Simulation summary

Formula  Symmetry  Method  Remark  Result  experimental value
NaTl3In4I8  R-3m  r²SCAN+rVV10  -  formation energy -0.67 eV/atom  -
ZnSiAs2(110) [I-42d]/GaP(110) [F-43m]  -  r²SCAN+rVV10 with HSE06 band edges  -  E_v(ZnSiAs2) - E_v(GaP) 0.38 eV; E_c(ZnSiAs2) - E_c(GaP) -0.13 eV  -
NpFr2I6  Fm-3m  r²SCAN+rVV10  -  cell volume per atom 46.3 Å^3/atom  -
K3SrB2O6  P-3m1  DFT (r2SCAN)  -  unscreened free-carrier plasma energy ħω_p 0.99 eV; lowest principal unscreened plasma frequency 0.17 eV; lowest plasmon frequency 0.64 eV; interband transition threshold 0.96 eV; above-plasmon transparency window width 0.32 eV; opaque-surface solar absorptance α_sol 93 %  -
indium manganite (MnInO3)  P6_3/mmc  hybrid DFT (HSE06)  -  largest sphere-integrated Mn moment magnitude 3.25 μB  MnInO3 (hexagonal manganite, P63cm): ordered moment = 3.25 μB (for Mn, 1.5 K, neutron powder diffraction)
arsenic-tellurium-selenium glass (42 at.% As, 39 at.% Te and 19 at.% Se)  -  r²SCAN+rVV10  a learned potential made the glass  density ρ 5.137 g/cm^3; E 18.706 GPa; average atomic coordination 2.460; average distance between bonded atoms 2.583 Å; energy of formation 0.073 eV/atom  -
Zr5S4  I4/m  DFT (r2SCAN)  -  DOS(E_F) 0.71 per eV per atom  -
Pd5MgP  P4/mmm  DFT (r2SCAN)  -  Pd 4d projected DOS at the Fermi level (states/eV per Pd atom) 0.15; P 3p projected DOS at the Fermi level (states/eV per P atom) 0.32  -